PET-OMAD-S (machine-learned potential) run on BN (space group F-43m) finished: shear modulus (Hill average) = 337.1 GPa, Young's modulus (Hill average) = 772.5 GPa, elastic constant C11 = 707.3 GPa, elastic constant C12 = 191.8 GPa, elastic constant C44 = 403.4 GPa, Poisson's ratio (Hill average) = 0.146; vs observed: shear modulus 399 GPa (zincblende, single crystal, Brillouin scattering), Young's modulus 890 GPa (cubic, polycrystal, sintered single-phase compact), C11 820 GPa (cubic, 298 K), C12 190 GPa, C44 480 GPa, Poisson's ratio 0.12 (single crystal, dense-aggregate value from single-crystal elastic constants)
PET-OMAD-S (machine-learned potential) run on InBNP (space group #160) finished: shear modulus (Hill average) = 64.49 GPa, Young's modulus (Hill average) = 166.2 GPa, elastic constant C11 = 231.8 GPa, elastic constant C12 = 71.59 GPa, elastic constant C13 = 69.52 GPa, elastic constant C33 = 298.9 GPa
GGA-PBE run on rock-salt NaF (space group #225) finished: shear modulus (Hill average) = 29.36 GPa, Young's modulus (Hill average) = 72.31 GPa, elastic constant C11 = 90.93 GPa, elastic constant C12 = 21.87 GPa, elastic constant C44 = 26.34 GPa, Poisson's ratio (Hill average) = 0.232; vs observed: shear modulus 31 GPa (rocksalt), Young's modulus 76 GPa, C11 108.5 GPa (4.2 K), C12 23.8 GPa (NaCl type, single crystal, 300 K), C44 28.1 GPa (cubic, single crystal, 298 K), Poisson's ratio 0.24 (cubic, 293 K, polycrystal average from single-crystal data)
DFT-LDA run on ordered Cd0.5Hg0.5S (space group #115) finished: shear modulus (Hill average) = 17.33 GPa, Young's modulus (Hill average) = 47.91 GPa, elastic constant C11 = 97.80 GPa, elastic constant C12 = 44.85 GPa, elastic constant C13 = 61.50 GPa
GGA-PBEsol run on ordered Ge0.75Si0.25 (space group #115), (001) biaxial strain, ε = +3% finished: shear modulus (Hill average) = 48.75 GPa, Young's modulus (Hill average) = 115.9 GPa, elastic constant C11 = 127.9 GPa, elastic constant C12 = 17.12 GPa, elastic constant C13 = 41.89 GPa, elastic constant C33 = 100.6 GPa
GGA-PBEsol run on ordered Ga0.5Al0.5P (space group #115) finished: shear modulus (Hill average) = 49.27 GPa, Young's modulus (Hill average) = 124.1 GPa, elastic constant C11 = 161.2 GPa, elastic constant C12 = 33.42 GPa, elastic constant C13 = 63.23 GPa
r2SCAN+rVV10 run on Ba4HgCdSn2 (space group R-3m) (remark: doubtful) finished: shear modulus (Hill average) = 13.82 GPa, Young's modulus (Hill average) = 35.69 GPa, elastic constant C11 = 51.99 GPa, elastic constant C12 = 19.12 GPa, elastic constant C13 = 14.21 GPa, elastic constant C33 = 57.54 GPa
MACE-MPA-0 (machine-learned potential) run on TiVCN (space group #156) finished: shear modulus (Hill average) = 145.9 GPa, Young's modulus (Hill average) = 371.9 GPa, elastic constant C11 = 514.7 GPa, elastic constant C12 = 159.5 GPa, elastic constant C13 = 159.0 GPa, elastic constant C33 = 492.9 GPa